Computed values

| compound | symmetry | system | method | remark | result | lab value |
|---|---|---|---|---|---|---|
| Bi2 Pd3 Se2 | C2/m | - | HSE06 + spin-orbit coupling | - | ratio of electrical conductivity to relaxation time at 300 K without doping 200 ×10¹⁸ per Ω m s; ratio of electrical conductivity to relaxation time at 600 K without doping 190 ×10¹⁸ per Ω m s; ratio of electrical conductivity to relaxation time at 900 K without doping 190 ×10¹⁸ per Ω m s | - |
| LuInSe2 | R3m | - | PET-OMAD-S (machine-learned potential) | - | wavenumber of the lowest-lying optical phonon at the Brillouin zone centre (negative if imaginary) 52.05 cm-1 | - |
| Cl1 In1 K6 Te4 | P63mc | temperature: 300 K | r²SCAN+rVV10 | - | lattice thermal conductivity κ_L in the a direction 0.38 W/m·K; κ_L,b 0.38 W/m·K; phonon thermal conductivity parallel to c 0.38 W/m·K | - |
| Ni1 Pt1 Ru2 | Cmmm | - | LDA | - | density of electronic states g(E) within roughly 0.2 eV on either side of the Fermi level 1.448 states/eV per atom; mean Fermi velocity ⟨v_F⟩ 3.644 10⁵ m/s | - |
| Ca4MgNi3H12 | Im-3m | - | r2SCAN | - | smallest eigenvalue of the plasma frequency tensor 3.57 eV; second-highest principal plasma energy divided by the highest 1; integrated solar absorptance A_sol of an optically flat surface 57 %; visible light transmittance of a film 10 nm thick 44 %; localised surface plasmon Q factor (−ε_1/ε_2) for 633 nm light 0.00; optical reflectivity at a wavelength of 633 nm 39 % | - |
| Au2 Pd3 Zr1 | Cmmm | (001) in-plane biaxial strain of +1% | MACE-MPA-0 (machine-learned potential) | without LO-TO splitting | highest phonon wavenumber at q = 0 (without LO–TO splitting) 176 cm-1 | - |
| V2O3 | Ibca | - | r²SCAN+U | - | magnetization M 0.00 μB/atom | - |
| Ni3 Sb1 Sn5 | P2/m | - | r2SCAN | - | mean Bader charge on nickel atoms -0.51 e; mean Bader charge on tin atoms 0.30 e; mean Bader charge on antimony atoms 0.03 e | - |
| Au2GeBi | R-3m | - | r2SCAN | - | Au 5d PDOS per atom integrated over occupied states 9.6; occupied Au 5d band center relative to the Fermi level -4.86 eV; Ge 4s PDOS per atom integrated over occupied states 1.7; occupied Ge 4s band center relative to the Fermi level -8.38 eV; Ge 4p PDOS per atom integrated over occupied states 2.8; occupied Ge 4p band center relative to the Fermi level -3.67 eV | - |
| La1 Ni2 Zn9 | I41/amd | - | r2SCAN | - | La 5d contribution to N(E_F) in states per eV per La atom 1.13; La 4f contribution to N(E_F) in states per eV per La atom 0.16; Ni 3d contribution to N(E_F) in states per eV per Ni atom 0.85; Zn 3d contribution to N(E_F) in states per eV per Zn atom 0.011 | - |
| CdGaF5·7H2O | P-1 | - | r²SCAN+rVV10 | - | conduction-band effective mass 0.52 m₀ | - |
| ordered SnI1.75Br0.25 | P3m1 | - | HSE06 | - | calculated E_g 2.20 eV | - |
| Co1 Np3 O12 Rb2 | R-3m | - | r2SCAN | - | calculated E_g 0.65 eV | - |
| Co1 Ge2 Sr2 | C2/m | - | r2SCAN | - | maximum spin moment within an atomic sphere 1.62 μ_B | - |
| Rh3 Ti5 | P63/mcm | Zr_Ti defect (8-fold site), 1 of 20 replaced | HSE06 | doubtful: the cell isn't fully relaxed | density of electronic states g(E) within roughly 0.4 eV on either side of the Fermi level 0.796 states/eV per atom | - |
| Mg8 Rh4 Sr1 | I4/mmm | - | r2SCAN | - | unscreened intraband plasma energy 4.45 eV; minimum unscreened ħω_p over polarizations 3.47 eV; lowest bulk plasmon energy 10.89 eV; localised surface plasmon Q factor (−ε_1/ε_2) for 633 nm light 0.38; percentage of solar radiation absorbed by an opaque slab 38 %; VLT (10 nm film) 34 % | - |
| B2 Ir5 Sc2 V1 | P4/mbm | - | r2SCAN | - | reflection dip wavelength λ_dip 430 nm; reflectance at the dip minimum 50 % | - |
| Ba1 Ge1 S4 Si1 | P21/m | Fe_Ge defect | r²SCAN+rVV10 with HSE06 band edges | - | no-phonon line energy for electron trapping by the defect in charge state +1 2.46 eV; structural relaxation energy after a defect of charge +1 captures an electron 0.47 eV; ⟨ħω⟩ (e⁻ capture, initial q = +1) 34 meV; classical nonradiative multiphonon (NMP) barrier for electron capture in charge state +1 2.09 eV; luminescence band maximum for radiative capture of an electron by the defect with charge +1 1.99 eV; photoluminescence linewidth at 300 K for recombination of a conduction-band electron with the defect in charge state +1 0.39 eV | - |
| La2O3-TiO2 glass (33.3 mol% TiO2, balance La2O3) | - | - | r²SCAN+rVV10 | a learned potential made the glass | density 5.90 g/cm3 | - |
| C1 Mg1 N2 | P63/mmc | P_N defect | r²SCAN with HSE06 band edges | further charges may be stable | photoluminescence linewidth at 300 K for recombination of a conduction-band electron with the defect in charge state +1 0.65 eV | - |
| Na1 Nb1 O2 | P63/mmc | - | r2SCAN | - | energy above hull (E_hull) 0.0 meV per atom; atomisation energy per atom 5.76 eV atom⁻¹; density 5.64 g/cm3 | - |
| CsRbMoSe4 | P21/m | - | r²SCAN + spin-orbit coupling | - | r2SCAN gap with SOC 1.43 eV | - |
| AuSn2 | I4/mcm | - | r2SCAN | - | reflectance at 450 nm 79 %; reflectance at 550 nm 77 %; reflectance at 633 nm 77 %; reflectance at 650 nm 77 % | - |
| ErS2 | P21/c | at 300 K | r2SCAN | - | lattice thermal conductivity κ_L in the a direction 2.5 W/m·K; κ_L,b 2.8 W/m·K; phonon thermal conductivity parallel to c 2.6 W/m·K | - |
| As7 B1 Ga6 | R3m | - | GFN1-xTB (tight binding) | - | average volume per atom 22.4 A^3/atom | - |
| Ba4Nb3VO12 | Im-3m | - | r²SCAN+U | - | Nb local moment -0.08 μ_B; V local moment 1.95 μ_B | - |
| Cd1 Mg1 O5 Zn3 | Cm | V_O^{×} defect (site 5 of 5), relative to the pure elements, supercell of 30 atoms | SevenNet-l3i5+D3(BJ) (machine-learned potential) | - | defect formation energy 3.42 eV | - |
| Ca2 O4 Zr1 | Pbam | temperature: 300 K | r2SCAN | - | 50% quantile of the κ_L-weighted phonon frequency distribution 89 cm-1; 90% quantile of the κ_L-weighted phonon frequency distribution 249 cm-1 | - |
| Ir3 Pt2 Rh2 | Cmmm | - | r2SCAN | - | unscreened intraband plasma energy 6.01 eV; minimum unscreened ħω_p over polarizations 4.74 eV; localised surface plasmon Q factor (−ε_1/ε_2) for 633 nm light 0.86; percentage of solar radiation absorbed by an opaque slab 20 %; VLT (10 nm film) 10 %; hyperbolic bandwidth 0.00 eV | - |
| Au1 Li1 S1 | Cmcm | - | PET-OMAD-S (machine-learned potential) | - | average volume per atom 21.9 A^3/atom | Au1 Li1 S1 (Fddd): volume 18.69 Å³/atom (153 K, diffraction) |
| Be1 O1 | P63mc | interstitial vanadium diffusion, wurtzite, 2+ charge state, unpaired electrons: 3 | r2SCAN | - | E_mig within the (0 0 1) plane 1.74 eV; upper bound to the energy barrier for migration in three dimensions 2.06 eV | - |
| ordered Mg0.5Cd0.5O | R-3m | - | r2SCAN | - | average volume per atom 11.2 A^3/atom | - |